MACE-MPA-0 (machine-learned potential) gives HfZr2Si2 (P3m1) a formation enthalpy of -0.26 eV per atom.

DFT-r2SCAN gives Bi2Ga2O7Rb2 (No. 164) a formation enthalpy of -1.73 eV per atom.

DFT-r2SCAN predicts that RbSnAs (R3m) has a formation enthalpy of -0.47 eV per atom.

DFT-HSE06 predicts that Ti2TaMoSi4 (Pmm2) (remark: doubtful: it includes the strain energy of another functional's geometry) has a formation enthalpy of -0.39 eV per atom.

PET-MAD-S 1.6 (machine-learned potential) gives AgSSeY (No. 35) a formation enthalpy of -1.52 eV per atom.

r2SCAN+U gives Ca2Mn3O12Sr2Ti (No. 6) a formation enthalpy of -2.75 eV per atom.

DFT (LDA) gives double perovskite Ba2MgO6Te (remark: doubtful: it includes the strain energy of another functional's geometry) a formation enthalpy of -2.67 eV per atom.

DFT-r2SCAN gives Ge3LaRu (No. 107) a formation enthalpy of -0.66 eV per atom.

DFT-r2SCAN predicts that Hf2Lu3N4 (No. 166) has a formation enthalpy of -1.76 eV per atom.

DFT-r2SCAN gives RhV11 (No. 71) a formation enthalpy of -0.15 eV per atom.

DFT-r2SCAN predicts that a random solid solution of ZnxPt1−xO (x = 0.75) (No. 186) (remark: The cell didn't keep the structure that is given, since its atoms moved up to 1.2 Å from their sites, so its values are those of a distorted form) has a formation enthalpy of -1.12 eV per atom.

DFT-r2SCAN gives Hf2TiZn3 (No. 123) a formation enthalpy of -0.23 eV per atom.

rVV10 predicts that AgMgSr2 (No. 38) (remark: doubtful: it includes the strain energy of another functional's geometry) has a formation enthalpy of -0.18 eV per atom.

DFT (LDA) predicts that ZnSc2Au (Fm-3m) has a formation enthalpy of -0.62 eV per atom.

r2SCAN+rVV10 gives RbAuS (Cmcm) a formation enthalpy of -0.85 eV per atom.

OFR2 gives Ge3Ti5 (No. 193) a formation enthalpy of -0.73 eV per atom. When Ge3Ti5 (P63/mcm) is measured, the formation enthalpy is -558 kJ/mol (by the third law with an estimated entropy, at 298 K, by Knudsen effusion mass spectrometry).